Calculated properties

manganese hexafluorotitanate (Fm-3m) by r²SCAN+U → ΔHf -3.41 eV per atom
Pt2Cu3Zn6 (P1) by r²SCAN → ρλ along the worst axis 13.7 ×10⁻¹⁶ Ω m²
CdIn2SnP4 (I-42m) by HSE → calculated VBM–CBM gap 1.30 eV
orthorhombic perovskite CaCoO3 (021) surface by r²SCAN → surface energy per unit area 1.02 J/m²
ZnScRhO4 (Imma) by r²SCAN → ΔHf -2.18 eV per atom
Ag(111)/BaO-terminated cubic perovskite-structured BaTiO3(001) interface by r²SCAN+rVV10 with HSE06 band edges → electron injection barrier 1.95 eV
VRuRhGe (I-4m2) by r²SCAN → interband contribution to ε2 at 3 eV 30, interband contribution to ε2 at 5 eV 10
Rb4GeTcS6 (P1) by r²SCAN+rVV10 shifted to the HSE06 gap → refractive index extrapolated to infinite wavelength 2.11, ion-clamped dielectric constant 4.45, n at 589 nm 2.41, birefringence Δn at long wavelengths 0.286, birefringence at 589 nm 0.325, direct absorption onset at α = 1 μm⁻¹ 2.07 eV
Tl3PaPu3Se8 (R-3m) by r²SCAN+rVV10 shifted to the HSE06 gap → refractive index extrapolated to infinite wavelength 2.54, ion-clamped dielectric constant 6.45, n at 589 nm 2.66, birefringence Δn at long wavelengths 0.213, birefringence at 589 nm 0.284, direct absorption onset at α = 1 μm⁻¹ 2.01 eV
TiAu4 (I4/m), (101) surface, ending in half a plane of Ti over Au by r²SCAN → WF 3.91 eV
Ca2HfZrN4 (P2/m), neutral N vacancy by r²SCAN → ΔM_tot per vacancy 0.00 Bohr magnetons
Zn2(SeO4)(TeO3) (P21) by r²SCAN → ΔE_hull 38 meV/atom, E_coh per atom 3.70 eV per atom, mass per unit volume 4.98 g/cm^3, energy of formation including the spin-orbit interaction -1.183 eV per atom
C16H16N4O6S2 (P-1) by r²SCAN+rVV10 shifted to the HSE06 gap → direct absorption onset at α = 1 μm⁻¹ 3.91 eV, calculated E_onset − Eg 0.16 eV, direct absorption onset at α = 10 μm⁻¹ 3.93 eV, coefficient of direct absorption for 589 nm light 0.00 per μm, theoretical maximum power conversion efficiency of a 0.5 μm thick solar cell from direct absorption 0.1 %
BaSrAs2 (P-62m), electrons by HSE06 + spin-orbit coupling → thermoelectric power at 300 K and a carrier density of 1e+18 cm⁻³ -417 uV/K, thermoelectric power at 300 K and a carrier density of 1e+19 cm⁻³ -232 uV/K, thermoelectric power at 300 K and a carrier density of 1e+20 cm⁻³ -116 uV/K, thermoelectric power at 300 K and a carrier density of 1e+21 cm⁻³ -41 uV/K
2H-aluminum nitride, complex formed by Ge incorporated on the Al sublattice and S incorporated on the N sublattice by r²SCAN → metastable charge-state transition level (+/2+) referenced to the VBM 3.24 eV, metastable charge-state transition level (0/+) referenced to the VBM 3.30 eV
NiRu5Al6 (Immm) by r²SCAN → ρλ along the worst axis 12.2 ×10⁻¹⁶ Ω m²
Ba2CoTiO6 (C2/m) by r²SCAN+U → dNN(Ti–O) 1.84 Å, dNN(Co–O) 1.85 Å, dNN(Ba–O) 2.84 Å
TiCoGe (P-62m), +1.2% biaxial strain in the (0001) plane by GGA-PBEsol → volume per atom 13.4 Å³ per atom
BaLaNiNbO6 (P1) by r²SCAN+U → niobium electric field gradient (Vzz) -0.82 ×10²¹ V/m², niobium electric field gradient (EFG) asymmetry parameter 0.83, modulus of the niobium nuclear quadrupole coupling e²Qq/h 6.38 MHz, highest Nb NQR frequency 1.00 MHz
Ca4MgS5 (I4/m) by DD-r²SCANH → calculated VBM–CBM gap 4.29 eV
magnesium selenite (Pnma) by r²SCAN → electron Fröhlich coupling constant 3.30, polaron binding energy for electrons 238 meV, Fröhlich coupling constant α for holes 3.87, hole polaron binding energy 283 meV, polaron-renormalised hole mass 6.9 m_e
Bi25FeO39 (R3) by r²SCAN+U → ΔE_hull 7 meV/atom, mass per unit volume 9.13 g/cm^3, energy of formation including the spin-orbit interaction -1.216 eV per atom [expt.: Bi25FeO39 (I23): formation enthalpy = -7701 kJ/mol (298.15 K, solution calorimetry)]
Li3YSc2Te6 (C2/m) by r²SCAN+rVV10 shifted to the HSE06 gap → calculated E_onset − Eg 0.80 eV, direct absorption onset at α = 10 μm⁻¹ 2.29 eV, coefficient of direct absorption for 589 nm light 0.11 per μm, theoretical maximum power conversion efficiency of a 0.5 μm thick solar cell from direct absorption 11.0 %
KCeSeS (R3m) by r²SCAN+rVV10 → opposite-spin valence band edge below the VBM 1.78 eV, fully spin-polarised energy range at the bottom of the conduction band 0.29 eV
GaAl2Sb3 (Cc) by r²SCAN+rVV10 → rate of change of the top mode's frequency with pressure 6.8 cm-1/GPa, γi of the highest-frequency mode 1.20, minimum mode Grüneisen parameter for frequencies at or above 50 cm-1 -1.2, volumetric elastic modulus 57 GPa
Ti2ZnSn (P4/mmm), Pb incorporated on the Sn sublattice, substituted fraction x = 1/8 by LDA (remark: doubtful: it includes the strain energy of another functional's geometry) → energy of substitution 0.90 eV
Pd3CuIn (C2/c) by r²SCAN → DOS near EF (about ±0.4 eV) 0.375 states/eV per atom
Ba2LaReO6 (Fm-3m) by r²SCAN → intraband plasma frequency 1.84 eV, Fermi-surface rms average of vF 2.24 ×10⁵ m/s, resistivity–mean free path product (ρλ) 34.3 ×10⁻¹⁶ Ω m², spin polarization P of the electric current 100 %
Ca2MoO5 (C2) by r²SCANh → total magnetic moment per atom 0.00 μB/atom
RbCrF5 (Pmc21) by r²SCAN+U → calculated smallest direct band-gap energy Eg,dir 1.31 eV
Sc3Ni6Al2 (Im-3m) by r²SCAN → dNN(Ni–Al) 2.40 Å, dNN(Sc–Ni) 2.64 Å
LaAgO2 (P63/mmc) by r²SCAN → Ag root mean square displacement (1D RMSD) at 0 K 0.049 Å, La root mean square displacement (1D RMSD) at 0 K 0.036 Å, O root mean square displacement (1D RMSD) at 0 K 0.059 Å